compound & space group & case & theory & remark & bulk resistivity at room temperature [μΩ·cm] & observed \\
\hline
RhO2 & P42/mnm & - & PBEsol & - & 10.2 & RhO2 (P42/mnm): resistivity 80 μΩ cm (film, 295 K) \\
Ti2CS & P63/mmc & at 2.5 GPa & PBEsol & - & 14.0 & Ti2CS (MAX phase, P63/mmc) at ambient pressure: resistivity 52 μΩ cm (300 K, residual resistivity ratio 2.3) \\
tetragonal TaW & P4/nmm & - & PBEsol & - & 5.1 & - \\
tetragonal NbSiAs & P4/nmm & - & r2SCAN & - & 41.0 & resistivity 410 μΩ cm (300 K) \\
B1 TiC & - & - & r2SCAN & - & 11.8 & resistivity 68 μΩ cm (295 K, handbook value) \\
CaF2-type PtAl$_2$ & - & - & r2SCAN & - & 6.9 & - \\
tetragonal TiMoN & I4$_1$md & - & PBEsol & - & 95.3 & - \\
AlB2-type VB2 & P6/mmm & at 10 GPa & r2SCAN & - & 7.0 & VB2 (P6/mmm) at ambient pressure: resistivity 13 μΩ cm \\
orthorhombic ScNiSn & Pnma & - & r2SCAN & - & 31.8 & - \\
Ca3Al2Ge2 & Immm & - & PBEsol & - & 42.4 & - \\
Be & P63/mmc & - & PBEsol & doubtful & 3.4 & resistivity 4 μΩ cm (298 K, conductivity) \\
cubic K & Im$\bar{3}$m & -2.4% biaxial strain in the (110) plane, other dimensions held & r2SCAN & - & 2.7 & unstrained K (Im-3m): resistivity 7 μΩ cm (273 K) \\
NaCo2As2 & I4/mmm, no. 139 & - & r2SCAN & - & 33.2 & - \\
fcc Ag & - & -1.5% biaxial strain in the (001) plane & r2SCAN & doubtful: the k-mesh, or the interpolation on it, may be too coarse & 1.7 & unstrained Ag (Fm-3m): resistivity 1.63 μΩ cm (293 K) \\
fluorite-type AuGa$_2$ & - & +1.2% uniaxial strain along [001] & PBEsol & - & 9.6 & unstrained AuGa2 (Fm-3m): resistivity 13 μΩ cm (295 K, quoted from Jan et al.) \\
tetragonal Ti$_4$CN$_3$ & P4/mmm & - & PBEsol & - & 16.7 & - \\
L12 ScAl$_3$ & - & at 10 GPa & PBEsol & - & 4.6 & - \\
CaCu4Al & Cmmm & - & r2SCAN & - & 8.4 & - \\
L12 ScGa$_3$ & Pm$\bar{3}$m & - & PBEsol & - & 12.3 & - \\
B2 ScAg & Pm$\bar{3}$m & +1% uniaxial strain along [001] & PBEsol & - & 21.9 & - \\
rhombohedral Y$_2$PS & R$\bar{3}$m & - & r2SCAN & - & 15.2 & - \\
body-centered cubic Na & - & +6.75% shear strain between [110] and [001] & r2SCAN & - & 3.1 & unstrained Na (bcc, Im-3m): resistivity 4.69 μΩ cm (293 K) \\
trigonal Ti$_3$Mo$_2$Zn & P$\bar{3}$m1 & - & r2SCAN & - & 47.7 & - \\
rhombohedral ordered Zr$_{0.5}$Ti$_{0.5}$N & R3m & - & r2SCAN & - & 34.0 & - \\
tetragonal Ti$_2$CuAg & P4/mmm & - & PBEsol & doubtful & 26.2 & - \\
Cu3Au-type NbIr$_3$ & - & on the lattice of HfIr3 & PBEsol & - & 9.0 & - \\
CsCl-type AuZn & - & at 20 GPa & PBEsol & - & 4.9 & AuZn (Pm-3m) at ambient pressure: resistivity 7.9 μΩ cm (298 K) \\
tetragonal NiPtCuGa & P4/nmm & - & r2SCAN & - & 5.7 & - \\
tetragonal CaPtSi$_3$ & I4mm & - & PBEsol & - & 22.1 & - \\
anti-NiAs-type NbN & - & +2% biaxial strain in the (0001) plane & PBEsol & - & 15.6 & unstrained NbN (phase not stated): resistivity 58 μΩ cm \\
moncheite (PtTe$_2$) & - & - & r2SCAN & - & 33.3 & - \\
tetragonal CoNiP & P4/nmm & - & PBEsol & - & 29.3 & - \\